Computed values

CuNi2RuFe2 (C2, #5) by PBEsol -> mean separation ⟨d⟩ between ruthenium and its 12 closest neighbors 2.516 Å, mean separation ⟨d⟩ between iron and its 12 closest neighbors 2.511 Å
TiCdO3 (Pmc2_1, #26) by r2SCANh (remark: without LO-TO splitting) -> maximum zone-center phonon frequency (no LO-TO splitting) 803 1/cm; vs expt.: TiCdO3 (R-3): highest zone-centre phonon = 694 cm⁻¹ (powder, Raman spectroscopy)
C2/m Sb2AsS2(20-1) on P4/nmm AgLaOS(001) by r2SCAN+rVV10 -> shortest distance across the interface 2.57 Å, interface dipole potential -0.01 eV
Ru5MnSc2B2 (P4/mbm, #127) by r²SCAN -> boron 2p occupation number per atom 2.4, B 2p-band center vs. EF (occupied states) -3.95 eV
Al2ZnTe4 (I-4, #82) by r2SCAN+rVV10 and r2SCAN -> effective longitudinal optical phonon frequency 31 meV
NiTmSi2 (Cmcm, #63) by r²SCAN (remark: 4f moments left out) -> magnetic moment 0.0 μ_B/atom
B33 NiZr by r²SCAN -> modulus of rigidity (G) 39 GPa, elastic modulus 108 GPa
ZnBa3Se4 (R-3c, #167), uniaxial strain ε = +1.6% along [0001] by B1WC -> theoretical minimum direct band gap 2.734 eV, optical transition energy (median) 6.467 eV
CsBrF2 (Pnnm, #58) by PBEsol -> E_form -1.9 eV per atom
CaInClBr2 (Cmcm) by r2SCAN+rVV10 -> lattice parameter a 4.207 Å, b-axis lattice constant 14.08 Å, cell length c 10.25 Å
TiHf2N (Immm, #71) by r²SCAN -> stiffness matrix element C44 95.1 GPa, stiffness matrix element C55 60.3 GPa, stiffness matrix element C66 94.7 GPa
iron pyrite (FeS2) by vdW-DF-cx -> bulk modulus K 175 GPa; vs expt.: bulk modulus = 142.7 GPa (295 K, Voigt-Reuss-Hill average of measured elastic constants)
NbTlOBr4 (C2, #5), absolute temperature 300 K by r2SCAN+rVV10 -> median phonon mean free path for heat conduction 5.7 nm, median group speed of heat-conducting phonon modes 2.4 km s⁻¹, κ-weighted median phonon relaxation time 1.4 ps
TiVW2 (Immm) by r²SCAN -> reflectivity at 450 nm 52 %, reflectivity at 550 nm 54 %, reflectivity at 633 nm 56 %, reflectivity at 650 nm 56 %
In5Sb (P-62m) by r²SCAN -> E_form 0.1 eV per atom
K2Al2O9P2 (P-1, #2) by r²SCAN -> unsigned quadrupole coupling constant (QCC) of Al 8.63 MHz, highest pure quadrupole resonance frequency of aluminum 2.58 MHz, phosphorus electric field gradient (Vzz) -4.36 ×10²¹ V/m², asymmetry parameter of the electric field gradient at P 0.21
zincblende BAs, interstitial N (N_i) diffusion, singly negative by HSE06 (remark: this method missed its lab check) -> 3D migration barrier 1.59 eV
Rh3GdB2 (0001) (P6/mmm, #191), a half layer of Rh termination above GdB2 by r²SCAN -> surface formation energy 2.1 J m⁻²
CrCeS3 (Pnma, #62), absolute temperature 300 K by r²SCAN -> phonon thermal conductivity (κph) 4.6 W m-1 K-1, lattice thermal conductivity without isotope scattering 4.6 W m-1 K-1, κ_lat (grain size 100 nm) 3.2 W m-1 K-1, phonon thermal diffusivity Dph 2.4 mm²/s, heat capacity at constant volume (Cv) 1.93 MJ/(m³ K), Cv-weighted anharmonic phonon linewidth as % of frequency 1.0
GaAgRbF5 (Pmmm, #47) by r²SCAN -> electron effective mass 0.61 m0
RbTe3O6F (R-3) by r²SCAN -> average Bader charge of Rb 0.89 e, average Bader charge of Te 2.43 e, average Bader charge of O -1.23 e, average Bader charge of F -0.80 e
β-Nb2N by r²SCAN -> niobium electric field gradient (Vzz) -3.93 ×10²¹ V/m², asymmetry parameter of the electric field gradient at Nb 0.43, unsigned quadrupole coupling constant (QCC) of Nb 30.4 MHz, highest pure quadrupole resonance frequency of niobium 4.99 MHz
ordered Mg0.25Hg0.75Te (Pmn2_1, #31) by r2SCAN+rVV10 and r2SCAN (remark: signs depend on the cell's orientation) -> piezoelectric matrix element d15 (strain-charge form) -7.5 pC/N, piezoelectric matrix element d24 (strain-charge form) -7.6 pC/N, piezoelectric matrix element d31 (strain-charge form) -1.9 pC/N, piezoelectric matrix element d32 (strain-charge form) -2.1 pC/N, piezoelectric matrix element d33 (strain-charge form) 2.6 pC/N
ZrTeS2 (P2_1/m, #11) by r2SCAN and r2SCAN+rVV10 -> maximum polar-mode LO frequency ωLO 365 1/cm